DFT results

V4InC2P in P-6m2 | r²SCAN | Bader partial charge averaged over V sites: 1.29 e | Bader partial charge averaged over In sites: -0.50 e | Bader partial charge averaged over C sites: -1.78 e | Bader partial charge averaged over P sites: -1.08 e
Sc5Sb3N in P63/mcm | r²SCAN (remark: metallic, and in good metals electrons carry most of the heat) | bulk modulus divided by modulus of rigidity: 1.71 | longitudinal wave speed c_L: 5.26 km s⁻¹ | shear sound velocity: 3.01 km s⁻¹ | mean sound speed: 3.34 km s⁻¹ | Debye characteristic temperature: 367 K | minimum lattice thermal conductivity κ_min: 0.85 W m⁻¹ K⁻¹
HfTiSi2S8 in I-4m2 | r²SCAN (remark: doubtful: the cell and its end members may not have kept one structure) | excess enthalpy over a mechanical mixture of I41/amd HfSiS4 and I41/amd TiSiS4: 6.317 meV atom⁻¹
Al5Se8 in F-43m | r²SCAN | ε_2 at 0.5 eV excluding the intraband (Drude) term: 14 | ε_2 at 0.75 eV excluding the intraband (Drude) term: 4.1 | ε_2 at 1 eV excluding the intraband (Drude) term: 3.6 | ε_2 at 1.25 eV excluding the intraband (Drude) term: 2.3 | ε_2 at 1.5 eV excluding the intraband (Drude) term: 0.68 | ε_2 at 2 eV excluding the intraband (Drude) term: 0.10
spinel CdCr2O4 in Fd-3m | MS2 | spin moment of chromium: 2.39 μ_B
Zn2SeS in Pca21 | r2SCAN+rVV10 | E_f: -0.89 eV atom⁻¹
AgSO4 in P-1 | r²SCAN | a-axis lattice constant: 4.710 Å | cell length b: 4.761 Å | c-axis lattice parameter: 8.219 Å | volumetric mass density: 4.113 g cm⁻³ | mean nearest-neighbour distance: 1.592 Å | distance from sulfur to the closest atom in its first coordination shell: 1.473 Å
Nd2ZrSe5 in Pnma | r2SCAN shifted to the HSE06 gap (remark: 4f levels left out) | theoretical onset energy in excess of the band gap E_g: 0.52 eV | direct absorption onset at α = 10 μm⁻¹: 2.51 eV | coefficient of direct absorption for 589 nm light: 2.2 per μm | ideal solar cell efficiency for a 0.5 μm thick absorber with direct absorption only: 18.7 %
KAlO2 in Pbca, +1.6% (001) biaxial strain | r²SCAN | energy relative to the unstrained structure: 2.324 meV atom⁻¹ | ⟨σ_∥⟩ (tension positive): 1.606 GPa
BaHfN2 in P63/mmc | r2SCAN+rVV10 | volumetric mass density: 9.34 g cm⁻³ | formation energy with respect to competing phases: 130 meV atom⁻¹ | cohesive energy of the solid: 6.14 eV atom⁻¹
SrZnPF in P4/nmm | r²SCAN | mean atomic volume: 18.1 Å3/atom [measured: volume = 18.31 Å³/atom (diffraction)]
MoTaSnS6 in Cm | r2SCAN+SOC | density of electronic states g(E) within roughly 0.2 eV on either side of the Fermi level: 0.342 states/eV per atom
Ni5Rh2Pt2 in C2/m | r²SCAN | N(E_F) including spin-orbit coupling: 1.01 per eV per atom | atomization energy per atom with SOC: 4.89 eV atom⁻¹
NdCo2Ga5 in Immm, (110) surface, no spin | r²SCAN | surface energy: 1.36 J/m2
CuScHfS4 in Imma | HSE | theoretical minimum direct band gap: 0.90 eV | theoretical band gap with SOC: 0.89 eV | theoretical minimum direct band gap with spin-orbit coupling: 0.89 eV
TlGaZrBr6 in P-31c | r2SCAN+rVV10 | energy above the convex hull: 64 meV atom⁻¹ | cohesive energy of the solid: 3.45 eV atom⁻¹ | volumetric mass density: 4.49 g cm⁻³ | formation energy per atom including spin-orbit coupling: -1.175 eV atom⁻¹
Rb2KGaBr4 in P2/m | r2SCAN+rVV10 shifted to the HSE06 gap | refractive index (589 nm, 35° from c): 1.81 | real part of the refractive index at 589 nm with the electric field 15° off the a axis: 1.82 | index of refraction for b-polarized light (589 nm): 1.82
Cd5HgO6 in C2/m, +1.6% (001) biaxial strain | WC | density of electronic states g(E) within roughly 0.4 eV on either side of the Fermi level: 0.307 states/eV per atom
NaAmO2 in I41/amd | r²SCAN | magnitude of e²qQ/h at the O site: 0.331 MHz | position of the highest-frequency peak in the oxygen NQR spectrum: 0.096 MHz
ZrPtSi in Pnma | r²SCAN | ε_2 at 3 eV excluding the intraband (Drude) term: 15 | ε_2 at 5 eV excluding the intraband (Drude) term: 9.8
Ba3AlF9 in Pnma, Y substituting for Ba, 4c site (0.17, 0.25, 0.54) | r2SCAN with HSE06 band edges (remark: further charges may be stable) | ZPL energy for hole capture by the -1 charge state: 8.03 eV | structural relaxation energy after a defect of charge -1 captures a hole: 1.80 eV | free-to-bound emission peak (radiative hole capture, initial q = -1): 6.23 eV | photoluminescence linewidth at 300 K for recombination of a valence-band hole with the defect in charge state -1: 0.75 eV
Ti4Ni3Rh in R-3m | r²SCAN | (ρλ)_max (worst transport axis): 11.5 ×10⁻¹⁶ Ω m² | transport spin polarisation: 0.0 %
NbSnS2Se2 in P-3m1 | rVV10 | mean atomic volume: 23.1 Å3/atom
AgBi2Se3Cl in P21/m | r2SCAN+rVV10 | shear modulus: 18.6 GPa | modulus of elasticity in tension: 49.6 GPa | ν: 0.34 | volumetric mass density: 7.45 g cm⁻³ | K: 49.5 GPa | Ranganathan–Ostoja-Starzewski anisotropy index: 0.39